Simulation summary

- CoNi2Ag3Pt6 (Pm): EAM (force field) (remark: without LO-TO splitting) highest zone-center phonon 248 cm-1
- LaTi(PO4)2 (C2): r²SCAN+U (remark: without LO-TO splitting) highest zone-center phonon 1145 cm-1
- CuFeSe2 (P-4m2), fixed MnFeSe2 cell: rVV10 (remark: without LO-TO splitting) highest zone-center phonon 273 cm-1
- BaLaGaO4 (P212121): DFT (r2SCAN) (remark: without LO-TO splitting) highest zone-center phonon 699 cm-1
- Co5Ge (Cmmm): DFT (r2SCAN) (remark: without LO-TO splitting) highest zone-center phonon 266 cm-1
- Cs2KZrOH5 (I4mm), uniaxially strained by +1% along [100]: DFT (r2SCAN) (remark: without LO-TO splitting) highest zone-center phonon 1452 cm-1
- ThSe2Cl2 (C2/m), (001)-plane biaxial strain: -1.5%: r²SCAN+D3(BJ) (remark: without LO-TO splitting) highest zone-center phonon 294 cm-1
- LuSi2NbO8 (I-4m2): DFT (PBEsol) (remark: without LO-TO splitting) highest zone-center phonon 1052 cm-1
- Mn2ZnC (R3m): DFT (r2SCAN) (remark: doubtful; without LO-TO splitting) highest zone-center phonon 626 cm-1
- CoNiCu8 (P2/m): DFT (r2SCAN) (remark: without LO-TO splitting) highest zone-center phonon 270 cm-1
- stannite-type Cu2CdGeTe4, pressurized to 1 GPa: DFT (r2SCAN) (remark: without LO-TO splitting) highest zone-center phonon 228 cm-1
- CsRb5Au2Br4 (C2/m), -1.5% biaxial strain in the (001) plane, other dimensions held: r²SCAN+D4 (remark: without LO-TO splitting) highest zone-center phonon 98 cm-1
- CdSn4Se5 (I4/mmm): DFT (PBEsol) (remark: without LO-TO splitting) highest zone-center phonon 158 cm-1
- Al3PAs2 (P3m1), uniaxially strained by +1% along [1-100]: DFT (r2SCAN) (remark: without LO-TO splitting) highest zone-center phonon 434 cm-1
- ordered Sr0.5Ca0.5I2 (P2/m): HSE06+D3 (remark: without LO-TO splitting) highest zone-center phonon 188 cm-1
- Pd2AgZn (P4/mmm): hybrid DFT (HSE06) (remark: without LO-TO splitting) highest zone-center phonon 206 cm-1
- YScO4 (Cm), pressurized to 6 GPa: PET-OMAD-S (machine-learned potential) (remark: without LO-TO splitting) highest zone-center phonon 918 cm-1
- tiemannite (HgSe), (110)-plane biaxial strain: -1%: Stillinger-Weber (force field) (remark: without LO-TO splitting) highest zone-center phonon 219 cm-1 [lab value: unstrained HgSe (F-43m): highest zone-centre phonon 133 cm⁻¹ (90 K, Raman scattering)]
- Sr2Mn2O4Se (Pnma): DFT (r2SCAN) (remark: without LO-TO splitting) highest zone-center phonon 658 cm-1
- Au3Sn2In (P-6m2): DFT (r2SCAN) (remark: without LO-TO splitting) highest zone-center phonon 146 cm-1
- 1T-NbSe2: r²SCAN+rVV10 (remark: has imaginary modes; without LO-TO splitting) highest zone-center phonon 309 cm-1
- 4H-SnS2 (P63mc): r²SCAN+D3(BJ) (remark: without LO-TO splitting) highest zone-center phonon 363 cm-1 [lab value: SnS2 (P-3m1): highest zone-centre phonon 339 cm⁻¹ (single crystal, room-temperature far-infrared reflectivity)]
- ordered ZnSe0.2Te0.8 (I-4): Stillinger-Weber (force field) (remark: without LO-TO splitting) highest zone-center phonon 304 cm-1
- GaAl3BAs5 (R3m), (0001)-plane biaxial strain: -2.25%: DFT (r2SCAN) (remark: without LO-TO splitting) highest zone-center phonon 643 cm-1
- Hf2V3Ni (R-3m), fixed Ta2V3Ni cell: hybrid DFT (HSE06) (remark: without LO-TO splitting) highest zone-center phonon 357 cm-1
- Hg3CdSeTe3 (Pmm2): PET-MAD-S 1.6+D3(BJ) (machine-learned potential) (remark: without LO-TO splitting) highest zone-center phonon 164 cm-1
- SrMgZn2Ge2 (P-3m1): hybrid DFT (HSE06) (remark: without LO-TO splitting) highest zone-center phonon 226 cm-1
- CaMgPtGe2 (I-4m2): DFT (PBEsol) (remark: without LO-TO splitting) highest zone-center phonon 298 cm-1
- Ba2GaNbO6 (P4/mmm), -2.4% [100] uniaxial strain, lateral dimensions fixed: DFT (PBEsol) (remark: without LO-TO splitting) highest zone-center phonon 695 cm-1
- CaSnS3 (Pnma): DFT (PBEsol) (remark: without LO-TO splitting) highest zone-center phonon 322 cm-1
- Au2AgZn (P4/mmm): PET-MAD-S 1.6 (machine-learned potential) (remark: without LO-TO splitting) highest zone-center phonon 166 cm-1
- Mn4OF6 (P42/nmc): r²SCAN+U (remark: without LO-TO splitting) highest zone-center phonon 508 cm-1